{"formula": "Sc4Ru2CuAl", "sg": "R-3m", "xc": "r2SCAN", "remark": "metallic, and in good metals electrons carry most of the heat", "bulk/shear modulus ratio": 2.72, "vl [km/s]": 5.61, "transverse sound velocity [km/s]": 2.79, "Debye sound velocity vD [km/s]": 3.13, "Debye temperature TD [K]": 361, "κph,min [W/mK]": 0.94}
{"formula": "Sc5Cu5O13", "sg": "P1", "case": "Ag-for-Cu substitution (Ag_Cu) (site 5 of 5), 1/10 substitution", "xc": "r²SCAN+D3(BJ)-ATM", "net spin magnetisation per cell [μ_B]": 4, "highest spin magnetic moment among all atomic sites [μ_B]": 0.601}
{"formula": "Fe7Ga", "sg": "I4/mmm", "xc": "r2SCAN", "Fe 3d PDOS at EF (states/eV/Fe atom)": 0.50, "Ga 4s PDOS at EF (states/eV/Ga atom)": 0.044, "Ga 4p PDOS at EF (states/eV/Ga atom)": 0.23}
{"formula": "C11H6Fe3N2O8S2", "sg": "P-1", "case": "Mössbauer signal from 57Fe nuclei", "xc": "r²SCAN+rVV10", "mean IS (rel. to alpha-iron) [mm/s]": -0.20}
{"formula": "Sc2Rh5InSi2", "sg": "P4/mbm", "xc": "r2SCAN", "Fermi-level density of states [per eV per atom]": 0.36}
{"formula": "MgCdZn2Se4", "sg": "I-42m", "xc": "r²SCAN+rVV10", "electron band mass [m₀]": 0.15}
{"formula": "Cd2Ge3O8", "sg": "C2/m", "case": "under uniaxial strain of +2.4% in the [100] direction, other dimensions fixed", "xc": "CHGNet 0.3.0 (machine-learned potential)", "E_strain [meV per atom]": 3.663, "tension-positive uniaxial stress [GPa]": 4.003}
{"formula": "Sc2NbC3", "sg": "Immm", "case": "spin-orbit: if heavy", "xc": "isotropic Eliashberg theory in r²SCAN", "isotropic Eliashberg Tc (r2SCAN, SOC-corrected where applicable) [K]": 0.8}
{"formula": "BaCu3", "sg": "R-3m", "xc": "r2SCAN", "unscreened plasma frequency [eV]": 4.13, "√⟨v_F²⟩ [×10⁵ m/s]": 5.94, "resistivity–mean free path product (ρλ) [×10⁻¹⁶ Ω m²]": 18.8, "minimum unscreened plasma frequency [eV]": 2.17, "maximum plasma energy ħω_p [eV]": 4.82, "ρ × λ (best axis) [×10⁻¹⁶ Ω m²]": 14.9}
{"formula": "HfZrO4", "sg": "Pc", "case": "Y-Y pair (Y_Hf–Y_Zr), ordered alloy structure", "xc": "r2SCAN", "pairing energy for (Y_Hf-Y_Zr)^0 formed from Y_Hf^0 + Y_Zr^0 (positive means attraction) [eV]": -0.07, "pairing energy for (Y_Hf-Y_Zr)^2- formed from Y_Hf^1- + Y_Zr^1- (positive means attraction) [eV]": -0.12}
{"formula": "Y2Pt2In", "sg": "P4/mbm", "xc": "r2SCAN", "zz component of the Y electric-field-gradient tensor in its principal axis system [×10²¹ V/m²]": 6.06, "quadrupole asymmetry parameter for yttrium": 0.18, "zz component of the In electric-field-gradient tensor in its principal axis system [×10²¹ V/m²]": 7.69, "quadrupole asymmetry parameter for indium": 0.00, "magnitude of CQ(In) [MHz]": 144, "highest-frequency In NQR line [MHz]": 23.9}
{"formula": "NaCeAu2P2", "sg": "P-3m1", "xc": "r2SCAN", "modulus of the Ce atomic spin moment with SO coupling [μ_B]": 0.99, "net spin magnetisation including spin-orbit coupling [μB per formula unit]": 1.05}
{"formula": "SnGe3Te4", "sg": "Pmmm", "xc": "r2SCAN", "heat of formation [eV atom⁻¹]": -0.05}
{"formula": "SrMg3Ga2", "sg": "P6/mmm", "xc": "r2SCAN", "compression modulus [GPa]": 41}
{"formula": "RbPO3", "sg": "P21/c", "case": "(100) surface, 11.9 Å film", "xc": "r2SCAN", "surface electron affinity (EA) [eV]": 0.71}
{"formula": "TiMnPdCd", "sg": "Pmmm", "case": "-0.75% biaxial strain in the (010) plane", "xc": "MS0", "remark": "doubtful", "magnetic moment per atom [μB/atom]": 0.39}
{"formula": "C40 VSi2", "case": "+1% isotropic strain within the (11-20) plane", "xc": "LDA", "V/N [A^3/atom]": 12.5, "observed": "unstrained VSi2 (P6422): volume 12.82 Å³/atom (diffraction)"}
{"formula": "Ca2Hf3O8", "sg": "C2/m", "xc": "PBEsol ΔSCF, scaled to measurement", "predicted lowest Ce³⁺ 4f → 5d excitation energy [eV]": 3.86}
{"formula": "CuMg5O6", "sg": "C2", "xc": "r²SCAN+U", "maximum on-site magnetic moment [μ_B]": 0.66, "magnetization [T]": 0.00, "energy by which FM order is favored over the best competing order [meV per magnetic atom]": -23}
{"formula": "Ga3BNSb3", "sg": "Amm2", "case": "constrained to the Ga3BNAs3 lattice", "xc": "PET-OMAD-S (machine-learned potential)", "lowest optical-branch frequency at the BZ center (negative for an imaginary mode) [cm^-1]": 38.10}
{"formula": "Mg2MnO4", "sg": "Cmmm", "case": "at 600 K", "xc": "r²SCAN+U", "median free path of the heat carriers [nm]": 10, "median group velocity of heat-carrying phonons [km/s]": 4.6, "median phonon lifetime (heat-carrying modes) [ps]": 2.1}
{"formula": "YCuAl2", "sg": "R-3m", "xc": "r2SCAN", "magnetic moment per atom [μB/atom]": 0.00}
{"formula": "Ti2Cr2C3", "sg": "C2/m", "xc": "r²SCAN with spin–orbit coupling", "magnetocrystalline anisotropy energy per unit volume [MJ/m³]": 0.12, "magnetic anisotropy energy (MAE) [meV per magnetic atom]": 0.029}
{"formula": "amorphous Si56Mg44 oxynitride with 21% N", "xc": "r²SCAN+rVV10", "remark": "a learned potential made the glass", "average Born effective charge of Mg [e]": 2.06, "average Born effective charge of N [e]": -2.11, "average Born effective charge of O [e]": -1.80, "average Born effective charge of Si [e]": 3.08}
{"formula": "In2BP3O12", "sg": "P63/m", "xc": "vdW-DF-cx", "theoretical Eg [eV]": 4.09}
{"formula": "LiCuHfBr6", "sg": "R3", "case": "+1.5% shear strain between [1-100] and [0001]", "xc": "rVV10", "lowest optical-branch frequency at the BZ center (negative for an imaginary mode) [cm^-1]": 47.83}
{"formula": "CaPt2AuO6", "sg": "Cmmm", "xc": "r2SCAN", "V/N [A^3/atom]": 12.3}
{"formula": "CaPb2O5", "sg": "P-1", "xc": "HSE06", "theoretical Eg [eV]": 1.53}
{"formula": "NH4CuF3", "sg": "Fdd2", "xc": "r²SCAN+rVV10", "density [g/cm3]": 2.99, "E_compound − E_competing phases [meV per atom]": 30, "atomization energy per atom [eV atom⁻¹]": 3.56}
{"formula": "Hf2TiNbO", "sg": "P4/mmm", "xc": "r2SCAN", "magnitude of CQ(Ti) [MHz]": 7.37, "highest-frequency Ti NQR line [MHz]": 1.58, "zz component of the Nb electric-field-gradient tensor in its principal axis system [×10²¹ V/m²]": 0.92, "quadrupole asymmetry parameter for niobium": 0.00, "magnitude of CQ(Nb) [MHz]": 7.15, "highest-frequency Nb NQR line [MHz]": 1.19}
{"formula": "K2MnBr2F2", "sg": "I4/mmm", "xc": "r²SCAN+U", "electron band mass [m₀]": 0.45}
{"formula": "olivine Mg2SiO4", "xc": "r²SCAN+D4", "V/N [A^3/atom]": 10.3, "observed": "volume 10.37 Å³/atom (298 K, diffraction)"}